According to r2SCAN+rVV10, a-Si0.87B0.13OxNy (N/(N+O) = 0.31) (remark: a learned potential made the glass; the cells have voids) has a longitudinal acoustic velocity of 7.06 km s⁻¹ and a shear sound velocity of 4.10 km s⁻¹.
At the GGA-PBEsol level, tetragonal SrSnO3 (biaxial ε_∥ = +3%, (001) plane) shows an E(ε) − E(0) of 18.44 meV per atom and an average of the two in-plane principal stresses (tension taken as positive) of 7.374 GPa.
At the r²SCAN level, Rh10SiGe5 (#6) shows a N(E) within ~0.4 eV of E_F of 0.497 states/eV per atom and a mixing enthalpy with respect to Pbam Rh5Si3 and Pbam Rh5Ge3 of 5.154 meV per atom.
According to r²SCAN, a (011) slab of KPr(SO4)2 (#2) (top layer K, then O) has an outward relaxation of surface K atoms relative to the slab center of -0.13 Å.
According to r²SCAN, La2(CN2)3 (#15) has an average volume per atom of 14.1 Å³ per atom.
At the r²SCAN level, VPd2Pt (#123) (biaxial ε_∥ = -0.8%, (100) plane) shows a lowest zone-center optical phonon frequency (negative if imaginary) of 120.1 1/cm.
According to r²SCAN, HoNi10Si2 (#129) has a shear elastic modulus of 83.4 GPa, a modulus of elasticity in tension of 218 GPa, a Poisson's ratio of 0.31, a D_calc of 8.88 g/cm^3, a bulk modulus (K) of 189 GPa and a universal elastic anisotropy index of 0.11.
According to r2SCAN+rVV10, Ba2CuAgAs2 (#187) has an E_f of -0.91 eV/atom.
According to r²SCAN, a (001) slab of Ir4Ge5 (#116) (top layer a half-occupied layer of IrGe2, then Ir) has an isotropic surface stress f (tensile positive) of -0.8 N/m.
According to r²SCAN, Zr5Ga3 (#193) has a zz component of the Ga electric-field-gradient tensor in its principal axis system of 5.39 ×10²¹ V/m², a (V_xx − V_yy)/V_zz at the Ga site of 0.10, a size of the Ga NMR quadrupolar coupling C_Q of 22.3 MHz and a Ga NQR frequency ν_NQR (highest line) of 11.2 MHz.
According to PET-OMat-S (machine-learned potential), WIrNi2Ge2 (#99) has a second-order elastic constant C44 of 62.53 GPa, an isotropic Poisson ratio (VRH) of 0.367, a polycrystalline longitudinal sound velocity of 4.724 km s⁻¹, a S-wave velocity of the polycrystalline material of 2.162 km s⁻¹ and a Θ_D (elastic) of 303.0 K.
According to vdW-DF-C09, K2OsBr6 (#12) has a N(E) within ~0.2 eV of E_F of 0.634 states/eV per atom, a spin polarization P close to the Fermi level of -98.84 % and a highest spin magnetic moment among all atomic sites of 1.306 Bohr magnetons.
According to GLLB-SC, GaPSe4 (#112) (at 1.5 GPa) has a calculated lowest direct bandgap of 2.593 eV.
As measured, FeWO4 (P2/c) has an ordered moment of 4.75 μB (for Fe, 30 K, neutron powder diffraction). At the RPBE level, wolframite-type FeWO4 shows a spin moment per Fe atom of 3.33 Bohr magnetons.
According to HSE, Na5PaS5 (#12) has a calculated E_gap of 3.13 eV.
According to r2SCAN+rVV10, the orthorhombic MgB4(100)/cubic InAs(111)A interface has an ideal work of separation of 0.811 J/m2 and a minimum interfacial distance of 2.61 Å.
According to r²SCAN, MgZr2Ir2 (#71) has an elastic stiffness C44 of 19.7 GPa, an elastic stiffness C55 of 29.4 GPa and an elastic stiffness C66 of 50.3 GPa.
Experimentally, YZn5 (P6/mmm) has a volume of 17.00 Å³/atom (diffraction). According to r²SCAN, YZn5 (#191) has an average volume per atom of 16.6 Å³ per atom.
At the r2SCAN with spin–orbit coupling level, GeAs4Se7 (#164) (remark: The undoped crystal's own electrons and holes change the coefficient by 10 μV/K or more up to 10¹⁹ per cm³ at 600 K and up to 10²⁰ at 900 K, and the second set's often at heavier doping and lower temperature too. Those values, of which some even have their sign reversed, hang on the gap, and on giving electrons and holes the same relaxation time. r2SCAN usually makes a gap too narrow. HSE06 gives these bands a gap of 0.66 eV) shows an intrinsic thermopower at 300 K of -188 uV/K, an intrinsic thermopower at 600 K of -71 uV/K and an intrinsic thermopower at 900 K of -50 uV/K.
At the r2SCAN+rVV10 level, Ag2PdBr2Cl2 (#64) shows an electron band mass of 2.60 m_e.
At the r²SCAN level, PdF4 (#43) (600 K) shows a lattice thermal conductivity (k_L) of 1.9 W m-1 K-1, a k_L (no isotope scattering) of 1.9 W m-1 K-1, a lattice thermal conductivity at a crystallite size of 100 nm of 1.6 W m-1 K-1, a phonon thermal diffusivity D_ph of 0.61 mm²/s, a constant-volume heat capacity of 3.11 MJ/(m³ K) and a heat-capacity-weighted relative anharmonic linewidth (% of phonon frequency) of 5.5.
According to r²SCAN, BaMgO2 (#166) has an E_f of -2.50 eV/atom.
According to r²SCAN, Pd2Au5Ga (#55) has a zz component of the Pd electric-field-gradient tensor in its principal axis system of 4.70 ×10²¹ V/m², a (V_xx − V_yy)/V_zz at the Pd site of 0.88, a size of the Pd NMR quadrupolar coupling C_Q of 75.0 MHz, a Pd NQR frequency ν_NQR (highest line) of 20.2 MHz, a zz component of the Ga electric-field-gradient tensor in its principal axis system of 7.37 ×10²¹ V/m² and a (V_xx − V_yy)/V_zz at the Ga site of 0.44.
At the r²SCAN level, a (010) slab of Y2Rh2Zn (#71) (11.6 Å thick layer) shows a N(E) within ~0.2 eV of E_F of 0.506 states/eV per atom.